| formula | symmetry | case | functional | remark | result | experimental value |
|---|---|---|---|---|---|---|
| CdHg3ZnS5 (cadmium mercury zinc sulfide) | Cm | neutral mercury-on-sulfur antisite defect (site 1 of 5), supercell of 30 atoms | HSE06 hybrid DFT | - | computed widest gap in the density of states around E_F 0.807 eV; computed energy of the lowest unoccupied state relative to the highest occupied state 0.000 eV; maximum atom-resolved spin moment 0.000 Bohr magnetons | - |
| magnetite (Fe3O4) | Fd-3m | -3% strain applied along the [001] axis | SevenNet-0 (machine-learned potential) | without LO-TO splitting | highest phonon wavenumber at q = 0 (without LO–TO splitting) 564 1/cm | unstrained Fe3O4 (cubic spinel (above Verwey transition), Fd-3m): highest zone-centre phonon = 670 cm⁻¹ (single crystal, 150 K, polarized Raman scattering) |
| intermetallic Cs4CdBi2 | R-3m | - | r2SCAN+rVV10 | - | K_0 10 GPa | - |
| rocksalt LaAs | - | - | r2SCAN + spin-orbit coupling | The undoped crystal's own electrons and holes change the coefficient by 10 μV/K or more up to 10¹⁹ per cm³ at 300 K, up to 10²⁰ at 600 K and up to 10²⁰ at 900 K, and the second set's often at heavier doping and lower temperature too. Those values, of which some even have their sign reversed, hang on the overlap, and on giving electrons and holes the same relaxation time. r2SCAN can close a real gap. HSE06 gives these bands no gap | Seebeck coefficient α at 300 K without doping -60 μV K⁻¹; Seebeck coefficient α at 600 K without doping -58 μV K⁻¹; Seebeck coefficient α at 900 K without doping -43 μV K⁻¹ | - |
| intermetallic Zr6MnZn5 | Immm | (123) facet, spin-unpolarized | r2SCAN meta-GGA | - | γ_surf 1.82 J m⁻² | - |
| LuV/a-ZrO2 gate stack | - | - | r2SCAN meta-GGA | a learned potential made the glass; this method failed a lab check: effective work function on HfO₂ | effective work function 3.59 eV | - |
| Ba2AlSbTe5 | Pnma | - | r2SCAN+rVV10 | - | number of 5s electrons per tellurium atom in filled states 1.8; Te 5s-band center vs. VBM (occupied states) -10.15 eV; number of 5p electrons per tellurium atom in filled states 4.8; Te 5p-band center vs. VBM (occupied states) -1.58 eV | - |
| intermetallic SrMgAu2In | I-4m2 | - | r2SCAN meta-GGA | - | cell volume per atom 24.1 Å^3/atom | - |